Simulation summary

tetragonal BaC4O4 in I41/amd by r²SCAN → calculated smallest direct gap 4.349 eV
monoclinic Ba3MoO6 in C2/m, +4.5% shear strain between [100] and [010] by r²SCAN → calculated smallest direct gap 2.686 eV
dimorphite (As4S3) in Pnma, at 2 GPa by r²SCAN+D3(BJ) → calculated smallest direct gap 1.854 eV
stannite Cu2HgSiTe4 by r²SCAN+D4 → calculated smallest direct gap 0.349 eV
orthorhombic CuAlSTe in I212121 by LDA → calculated smallest direct gap 0.701 eV
monoclinic Sr2FeCuO4 in C2/m, at 1.5 GPa by HSE06 → calculated smallest direct gap 2.685 eV, largest spin moment on one atom 2.643 μB
trigonal Pb2ZnI6 in P-31m by rev-vdW-DF2 → calculated smallest direct gap 2.371 eV
tetragonal KRb2BP2 in I4/mmm by r²SCANh → calculated smallest direct gap 1.987 eV
MgGaF5 in C2/c by GGA-PBEsol → calculated smallest direct gap 5.238 eV
rhombohedral Sc2InSbO6 in R3 by LAK → calculated smallest direct gap 2.513 eV
cubic Sc3InN4 in Pm-3m, +1% biaxial strain in the (001) plane by LDA → calculated smallest direct gap 0.589 eV
Si2N2O in Cmc21, +4.5% biaxial strain in the (001) plane by mBEEF → calculated smallest direct gap 5.186 eV
Al2WO6 in P-31m, at 7.5 GPa by SCAN → calculated smallest direct gap 3.325 eV
cubic NaPbIrH6(110) surface in F-43m, 7.8 Å film by HISS → calculated smallest direct gap 3.055 eV
half-Heusler TiIrSb in F-43m, +2.4% uniaxial strain along [110] by DD-RSH-CAM → calculated smallest direct gap 2.240 eV; vs expt.: unstrained TiIrSb (F-43m): smallest direct gap = 2.4 eV (powder, diffuse reflectance)
rhombohedral RbYbSe2 in R-3m, -1% biaxial strain in the (0001) plane by CAM-B3LYP (remark: 4f levels left out) → calculated smallest direct gap 6.194 eV
Al2BP3 in I-4m2, +2.25% shear strain between [110] and [001] by HSE06 → calculated smallest direct gap 1.877 eV
triclinic C14H4Br10 in P-1, at 1 GPa by r²SCAN+rVV10 → calculated smallest direct gap 2.880 eV
Ga3AlP4 in P-4m2 by HSE06 → calculated smallest direct gap 2.316 eV
rhombohedral LaInSe2 in R-3m by r²SCAN → calculated smallest direct gap 2.085 eV
Sr2ZnCdO2Se2 in Cm by BEEF-vdW → calculated smallest direct gap 1.633 eV
orthorhombic MgPb4Zn2Te7 in Imm2 by r²SCAN → calculated smallest direct gap 0.997 eV
hexagonal KPbBi in P63mc by MVS → calculated smallest direct gap 0.650 eV
rhombohedral Al2PSb in R3m, at 2 GPa by PBE0-1/3 → calculated smallest direct gap 2.481 eV
Li2ZrF6 in P-31m, (10-11) surface, 6.3 Å film by HSE06 → calculated smallest direct gap 9.058 eV
chalcopyrite MgSnSb2 by HSE06 → calculated smallest direct gap 0.936 eV
Sn4Pb2STe5 in P3m1 by MS2 (remark: doubtful: the gap is so narrow that the bands may be crossed or inverted) → calculated smallest direct gap 0.136 eV
orthorhombic ZrTi2SiO8(100) surface in Cmmm, 9.5 Å film by HSE06 → calculated smallest direct gap 3.080 eV
rhombohedral Al6GaP3As4 in R3m by SCAN → calculated smallest direct gap 1.909 eV
trigonal Pb2CdSSe2 in P-3m1 by HSE06 → calculated smallest direct gap 1.094 eV, hole mass (harmonic mean over directions) 0.385 m_e
α-ZrI2, two-dimensional structure, 2 layers by HSE12 → calculated smallest direct gap 0.959 eV; vs expt.: bulk ZrI2 (α (β-MoTe2 type), P21/m): band gap = 0.1 eV (approximate, electrical)
rhombohedral InGaZnO4 in R3m by DD-RSH-CAM → calculated smallest direct gap 4.292 eV; vs expt.: InGaZnO4 (R-3m): band gap = 3.5 eV (single crystal)